Simulation summary

Compound	Space group	Case	Functional	Remark	Result	measured
AsSc$_{3}$Se$_{2}$	Immm	-	r²SCAN	-	E$_{hull}$ 6 meV atom⁻¹; energy of cohesion 5.12 eV/atom; N(E$_{F}$) 0.49 per eV per atom; bare electronic specific heat coefficient γ 6.90 mJ/(mol K²); volumetric mass density 4.97 g/cm^3	-
CdMg$_{2}$Te$_{3}$	Cc	-	r2SCAN+rVV10	-	isochoric heat capacity C$_{V}$ at T = 50 K 64.2 J/(mol K); isochoric heat capacity C$_{V}$ at T = 100 K 105.0 J/(mol K); isochoric heat capacity C$_{V}$ at T = 200 K 134.4 J/(mol K); isochoric heat capacity C$_{V}$ at T = 298 K 142.2 J/(mol K); isochoric heat capacity C$_{V}$ at T = 600 K 147.6 J/(mol K); isochoric heat capacity C$_{V}$ at T = 1000 K 148.8 J/(mol K)	-
GeScTe$_{3}$	P2$_{1}$/m	-	r2SCAN+rVV10	-	E$_{hull}$ 72 meV atom⁻¹; energy of cohesion 3.83 eV/atom; N(E$_{F}$) 0.37 per eV per atom; bare electronic specific heat coefficient γ 4.35 mJ/(mol K²); volumetric mass density 5.60 g/cm^3; formation energy with SOC -0.677 eV/atom	-
Ba$_{3}$Mo$_{2}$O$_{8}$	C2	-	r2SCAN+U	-	vibrational entropy S$_{vib}$ at T = 50 K 53 J/(mol K); vibrational entropy S$_{vib}$ at T = 100 K 140 J/(mol K); vibrational entropy S$_{vib}$ at T = 200 K 278 J/(mol K); vibrational entropy S$_{vib}$ at T = 298 K 378 J/(mol K); vibrational entropy S$_{vib}$ at T = 600 K 578 J/(mol K); vibrational entropy S$_{vib}$ at T = 1000 K 738 J/(mol K)	-
HfN$_{4}$Nb$_{2}$Ta	Pmm2	-	PBEsol+DMFT	-	linear specific heat coefficient γ 8.344 mJ/(mol K²)	-
ordered Ba$_{0.5}$Sr$_{0.25}$Ca$_{0.25}$	P2/m	-	r²SCAN	-	E$_{hull}$ 26 meV atom⁻¹; energy of cohesion 1.98 eV/atom; N(E$_{F}$) 1.06 per eV per atom; bare electronic specific heat coefficient γ 2.50 mJ/(mol K²); volumetric mass density 2.91 g/cm^3	-
Hf$_{3}$Mn$_{2}$Pd	P4/mmm	-	r²SCAN	-	E$_{hull}$ 90 meV atom⁻¹; energy of cohesion 5.20 eV/atom; N(E$_{F}$) 0.29 per eV per atom; bare electronic specific heat coefficient γ 4.14 mJ/(mol K²); volumetric mass density 12.73 g/cm^3; formation energy with SOC -0.271 eV/atom	-
ordered Rb$_{1.5}$K$_{0.5}$S	P$\bar{4}$m2	-	r2SCAN+rVV10	-	vibrational entropy S$_{vib}$ at T = 50 K 24.6 J/(mol K); vibrational entropy S$_{vib}$ at T = 100 K 59.4 J/(mol K); vibrational entropy S$_{vib}$ at T = 200 K 105.6 J/(mol K); vibrational entropy S$_{vib}$ at T = 298 K 134.4 J/(mol K); vibrational entropy S$_{vib}$ at T = 600 K 186.0 J/(mol K); vibrational entropy S$_{vib}$ at T = 1000 K 224.1 J/(mol K)	-
Rh$_{2}$WZn	P4/mmm	-	r²SCAN	-	E$_{hull}$ 4 meV atom⁻¹; energy of cohesion 5.43 eV/atom; N(E$_{F}$) 0.49 per eV per atom; bare electronic specific heat coefficient γ 4.64 mJ/(mol K²); volumetric mass density 13.5 g/cm^3; formation energy with SOC -0.338 eV/atom	-
79ZrO$_{2}$-21BaO glass (mol%)	-	-	r2SCAN+rVV10	a learned potential made the glass	phonon entropy at 300 K 2.53 k_B per atom; phonon zero-point energy 63.4 meV atom⁻¹	-
BaP2O6	P21/c	-	r²SCAN	-	vibrational entropy S$_{vib}$ at T = 50 K 17.1 J/(mol K); vibrational entropy S$_{vib}$ at T = 100 K 52.2 J/(mol K); vibrational entropy S$_{vib}$ at T = 200 K 116.1 J/(mol K); vibrational entropy S$_{vib}$ at T = 298 K 168.3 J/(mol K); vibrational entropy S$_{vib}$ at T = 600 K 287.1 J/(mol K); vibrational entropy S$_{vib}$ at T = 1000 K 390.6 J/(mol K)	-
PbSe3	P21/m	-	r2SCAN+rVV10	-	vibrational entropy S$_{vib}$ at T = 50 K 46.4 J/(mol K); vibrational entropy S$_{vib}$ at T = 100 K 94.0 J/(mol K); vibrational entropy S$_{vib}$ at T = 200 K 154.4 J/(mol K); vibrational entropy S$_{vib}$ at T = 298 K 192.4 J/(mol K); vibrational entropy S$_{vib}$ at T = 600 K 260.8 J/(mol K); vibrational entropy S$_{vib}$ at T = 1000 K 311.6 J/(mol K)	-
Co3Ni	Pm-3m	-	r²SCAN	-	E$_{hull}$ 14 meV atom⁻¹; energy of cohesion 4.72 eV/atom; N(E$_{F}$) 0.73 per eV per atom; bare electronic specific heat coefficient γ 6.92 mJ/(mol K²); volumetric mass density 9.14 g/cm^3	-
La2Mg3Ni2In	Cm	-	r²SCAN	-	E$_{hull}$ 10 meV atom⁻¹; energy of cohesion 3.42 eV/atom; N(E$_{F}$) 0.43 per eV per atom; bare electronic specific heat coefficient γ 8.00 mJ/(mol K²); volumetric mass density 5.46 g/cm^3	-
AgGaIn$_{2}$Sc$_{4}$	R$\bar{3}$m	-	r²SCAN	-	E$_{hull}$ 52 meV atom⁻¹; energy of cohesion 3.81 eV/atom; N(E$_{F}$) 0.80 per eV per atom; bare electronic specific heat coefficient γ 15.12 mJ/(mol K²); volumetric mass density 5.82 g/cm^3	-
CaCuGa$_{4}$	Cmcm	-	r²SCAN	-	E$_{hull}$ 46 meV atom⁻¹; energy of cohesion 3.22 eV/atom; N(E$_{F}$) 0.24 per eV per atom; bare electronic specific heat coefficient γ 3.42 mJ/(mol K²); volumetric mass density 5.97 g/cm^3	-
O$_{2}$Ti	I4$_{1}$/amd	-	a learned potential, harmonic, on a structure that the potential relaxed and DFT didn't	-	upper-to-lower edge frequency ratio of the lowest phonon band gap (machine-learning potential, 1 if no gap) 1; E$_{ZP}$ (ML potential) 74.1 meV atom⁻¹; MLIP vibrational entropy S$_{vib}$ at 298 K 49.8 J/(mol K)	O2Ti (phase not stated): standard entropy 50.33 J/(mol K) (298 K)
SrHfPd2Al	I-4m2	-	PBEsol+DMFT	-	linear specific heat coefficient γ 12.395 mJ/(mol K²)	-
B$_{2}$BaRh$_{2}$	I4/mmm	-	r²SCAN	-	mass-specific heat capacity at 300 K 0.288 kJ/(kg K); molar electronic heat capacity C$_{e}$ 1.0 J/(mol K)	-
delafossite CoO$_{2}$Pd	-	+1.6% biaxial strain in (10$\bar{1}$0), no Poisson relaxation	PBEsol+DMFT	-	linear specific heat coefficient γ 1.588 mJ/(mol K²)	unstrained CoO2Pd (R-3m): Sommerfeld coefficient 1.28 mJ/(mol K²)
AsB$_{2}$Fe$_{5}$	I4/mcm	-	r²SCAN	-	E$_{hull}$ 52 meV atom⁻¹; energy of cohesion 4.98 eV/atom; N(E$_{F}$) 0.43 per eV per atom; bare electronic specific heat coefficient γ 8.00 mJ/(mol K²); volumetric mass density 7.55 g/cm^3	-
GePdPt	P4/nmm	-	PBEsol+DMFT	-	linear specific heat coefficient γ 1.092 mJ/(mol K²)	-
CdRhNiIn	F-43m	-	PBEsol+DMFT	-	linear specific heat coefficient γ 8.876 mJ/(mol K²)	-
CHf$_{2}$N	R$\bar{3}$m	-	r2SCAN, harmonic	-	upper edge divided by lower edge of the lowest-frequency gap in the r2SCAN phonon spectrum (set to 1 without a gap) 1.95; DFT-r2SCAN zero point energy 63.8 meV atom⁻¹; harmonic vibrational entropy at 298 K from r2SCAN 84.4 J/(mol K)	-